With r2SCAN+rVV10, we obtain for Ca5GeBr12 [C2/m, no. 12] a phonon contribution to the entropy (T = 50 K) of 139 J/(mol K), a phonon contribution to the entropy (T = 100 K) of 333 J/(mol K), a phonon contribution to the entropy (T = 200 K) of 599 J/(mol K), a phonon contribution to the entropy (T = 298 K) of 770 J/(mol K), a phonon contribution to the entropy (T = 600 K) of 1078 J/(mol K) and a phonon contribution to the entropy (T = 1000 K) of 1307 J/(mol K).

With r²SCAN, we obtain for MgFeRh2 [Fm-3m, no. 225] a ΔE_hull of 14 meV atom⁻¹, a cohesive energy Ec of 4.71 eV/atom, a density of states at the Fermi level of 0.44 per eV per atom, an unenhanced Sommerfeld coefficient γ of 4.16 mJ/(mol K²) and a ρ_calc of 8.56 g/cm3.

Calculations on In5GaSn4 [P4/mmm, no. 123] with r²SCAN yield a ΔE_hull of 128 meV atom⁻¹, a cohesive energy Ec of 2.66 eV/atom, a density of states at the Fermi level of 0.50 per eV per atom, an unenhanced Sommerfeld coefficient γ of 11.8 mJ/(mol K²), a ρ_calc of 7.10 g/cm3 and a heat of formation with spin-orbit effects included of 0.128 eV/atom.

With r²SCAN, we obtain for Au14GaSb [Amm2, no. 38] a ΔE_hull of 63 meV atom⁻¹, a cohesive energy Ec of 3.30 eV/atom, a density of states at the Fermi level of 0.29 per eV per atom, an unenhanced Sommerfeld coefficient γ of 11.0 mJ/(mol K²), a ρ_calc of 16.8 g/cm3 and a heat of formation with spin-orbit effects included of 0.032 eV/atom.

With PBEsol+DMFT, we obtain for Sc2Cr2CSi2 [C2/m, no. 12] a Sommerfeld coefficient γ of 8.603 mJ/(mol K²).

Calculations on Ba4SbTeI2 [P2/m, no. 10] with r2SCAN+rVV10 yield a ΔE_hull of 0.0 meV atom⁻¹, a cohesive energy Ec of 3.92 eV/atom, a density of states at the Fermi level of 0.31 per eV per atom, an unenhanced Sommerfeld coefficient γ of 5.92 mJ/(mol K²), a ρ_calc of 5.02 g/cm3 and a heat of formation with spin-orbit effects included of -1.778 eV/atom.

Calculations on Ti4Ta2C5 [C2/m, no. 12] with r2SCAN+DMFT at 600 K with a fixed double counting yield a share of the density of states projected onto magnetic ions at the poorer gap edge in dynamical mean-field theory (0 if there is no gap or a wide band sets it) of 0.00 % and an electronic heat capacity coefficient by DMFT of 8.4 mJ/(mol K²).

Calculations on TaNb [Cmmm, no. 65] with r²SCAN yield a lowest q = 0 optical phonon frequency ν_opt (minus sign if imaginary) of 115.0 1/cm, a directionally averaged linear coefficient of thermal expansion (CTE) at room temperature of 7.202 ppm/°C, a Gruneisen gamma at room temperature of 1.773, a Cp(300 K) of 50.54 J/(mol K) and an entropy at 298.15 K of 77.78 J/(mol K).

With r²SCAN, we obtain for Ag9InAl2 [P4/mmm] a ΔE_hull of 36 meV atom⁻¹, a cohesive energy Ec of 2.98 eV/atom, a density of states at the Fermi level of 0.30 per eV per atom, an unenhanced Sommerfeld coefficient γ of 8.4 mJ/(mol K²) and a ρ_calc of 9.17 g/cm3.

Calculations on ScMgPdAu [F-43m] with r²SCAN yield a ΔE_hull of 5 meV atom⁻¹, a cohesive energy Ec of 4.12 eV/atom, a density of states at the Fermi level of 0.51 per eV per atom, an unenhanced Sommerfeld coefficient γ of 4.80 mJ/(mol K²), a ρ_calc of 8.79 g/cm3 and a heat of formation with spin-orbit effects included of -0.815 eV/atom.

With r²SCAN, we obtain for Zr2AlGe3 [Amm2] a ΔE_hull of 1 meV atom⁻¹, a cohesive energy Ec of 5.07 eV/atom, a density of states at the Fermi level of 0.25 per eV per atom, an unenhanced Sommerfeld coefficient γ of 3.60 mJ/(mol K²) and a ρ_calc of 6.52 g/cm3.

Calculations on Mg2CoZn3 [R-3m, no. 166] with PBEsol+DMFT yield a Sommerfeld coefficient γ of 10.020 mJ/(mol K²).

In the lab, La2Rh3Ge5 (Ibam) shows a Sommerfeld coefficient of 20 mJ/(mol K²) (roughly, by relaxation calorimetry, on a polycrystal). With r²SCAN, we obtain for La2Rh3Ge5 [Ibam] a ΔE_hull of 0.0 meV atom⁻¹, a cohesive energy Ec of 5.25 eV/atom, a density of states at the Fermi level of 0.45 per eV per atom, an unenhanced Sommerfeld coefficient γ of 10.6 mJ/(mol K²) and a ρ_calc of 8.36 g/cm3.

With PBEsol+DMFT, we obtain for Co4NiCu3 [R-3m, no. 166] a Sommerfeld coefficient γ of 130.56 mJ/(mol K²).

Calculations on PbAl2O(BO3)2 [R32] with r2SCAN, harmonic, at constant volume yield a harmonic heat capacity CV at 298 K (r2SCAN) of 187 J/(mol K).

Calculations on WRh6Pt2 [C2/m, no. 12] with r²SCAN yield a ΔE_hull of 29 meV atom⁻¹, a cohesive energy Ec of 5.94 eV/atom, a density of states at the Fermi level of 0.97 per eV per atom, an unenhanced Sommerfeld coefficient γ of 20.52 mJ/(mol K²), a ρ_calc of 15.45 g/cm3 and a heat of formation with spin-orbit effects included of -0.158 eV/atom.